DFT results

When rhombohedral BaTiP2 (R-3m) is calculated with r²SCAN+SOC, the cell volume per atom is 22.8 Å³/atom.
When triclinic Ba3AlN3 (P-1) is calculated with HSE06, the cell volume per atom is 20.2 Å³/atom.
We ran optB86b-vdW on rutile FeF2 (P42/mnm) and found that its cell volume per atom is 12.1 Å³/atom. Experimentally, it has a volume of 12.17 Å³/atom (diffraction).
We ran PBEsol on trigonal TaMo5 (P-3m1) and found that its cell volume per atom is 15.7 Å³/atom.